First-principles data

r2SCAN meta-GGA predicts that the Ni2B–GaAs(001) interface has an interface energy of 1.50 J/m². As measured, BS (rhombohedral, gamma-GaS type, R-3m) has a highest zone-centre phonon of 1047 cm⁻¹ (powder, 300 K, Raman spectroscopy). r²SCAN+rVV10 predicts that trigonal boron monosulfide (BS) (P-3m1, No. 164) (remark: without LO-TO splitting) has a highest zone-center phonon of 1045 cm⁻¹. optB88-vdW predicts that rhombohedral RbScO2 (R-3m, No. 166) has an electron effective mass of 0.64 electron masses. r2SCAN meta-GGA predicts that RbLaF4 (Pnma) (at 300 K) has a frequency below which heat is carried (50%) of 43 cm-1 and a frequency below which heat is carried (90%) of 128 cm-1. DFT (PBEsol) predicts that tetragonal CaCo2Ge2 (I4/mmm, No. 139) (lattice fixed to that of CaCo2Sn2) has a magnetic moment of 0.06 μB per atom. HSE06 hybrid DFT gives orthorhombic Np(PO4)F2 (Pmmn, No. 59) a theoretical least direct gap of 2.89 eV. r2SCAN meta-GGA predicts that orthorhombic ScUS3 (Cmcm, No. 63) has a mean phonon frequency of 202 cm-1, a Debye temperature of the mean phonon frequency of 387 K, a widest phonon gap of 16 cm-1, a zero point energy of 37.5 meV/atom and an isochoric specific heat at 298 K of 0.301 J/(g K). r2SCAN meta-GGA gives K3Zn2F7 (I4/mmm) a mean phonon frequency (K) of 131 cm-1, a mean phonon frequency (Zn) of 201 cm-1 and a mean phonon frequency (F) of 243 cm-1. r²SCAN+SOC gives SrPd2GeP (I4mm) a volume of 18.7 Å³ per atom. r2SCAN meta-GGA predicts that normal spinel Mg2TiO4 (Fd-3m) has a rms displacement along one axis at 298 K (Mg) of 0.068 Å, a rms displacement along one axis at 298 K (Ti) of 0.057 Å and a rms displacement along one axis at 298 K (O) of 0.070 Å. r²SCAN+U gives rhombohedral KBe2MoF8 (R-3, No. 148) a volume of 12.9 Å³ per atom. r2SCAN meta-GGA predicts that BaAlSn2 (Cmcm) has a field gradient Vzz (Ba) of 0.86 ×10²¹ V/m², a field gradient's asymmetry (Ba) of 0.97, a quadrupole coupling size (Ba) of 4.90 MHz, a highest NQR line (Ba) of 2.81 MHz, a field gradient Vzz (Al) of 0.66 ×10²¹ V/m² and a field gradient's asymmetry (Al) of 0.90. r2SCAN meta-GGA predicts that monoclinic Ag7Au4Sb (C2/m, No. 12) has a permittivity at 633 nm (ε1) of -18 and a permittivity at 633 nm (ε2) of 12. r²SCAN with HSE06 band edges gives the O vacancy (V_O) in orthorhombic Al2GeO5 (Pnnm, No. 58) (at (x, y, z) = (0.07, 0.14, 0), Wyckoff 4g) (remark: further charges may be stable; The perfect crystal gains by a distortion that a defect or a carrier set off in another calculation, so it is probably unstable at 0 K, and these numbers are for the undistorted form) a zero phonon line (electron capture at charge +1) of 3.05 eV, a relaxation energy (electron capture at charge +1) of 1.63 eV, a mean phonon energy (electron capture at charge +1) of 59 meV, a lower bound on the Huang Rhys factor (electron capture at charge +1) of 27.7, a classical barrier to nonradiative capture (electron capture at charge +1) of 0.31 eV and an emission peak if radiative (electron capture at charge +1) of 1.42 eV. r2SCAN meta-GGA predicts that orthorhombic Y3RhIr2ZnSn2 (Amm2, No. 38) has a colour CIELAB (L*) of 73, a colour CIELAB (a*) of 1, a colour CIELAB (b*) of -5 and a colour CIELAB (C*) of 5. r²SCAN+rVV10 predicts that B2S3 (R-3c) has an electron effective mass of 0.40 electron masses.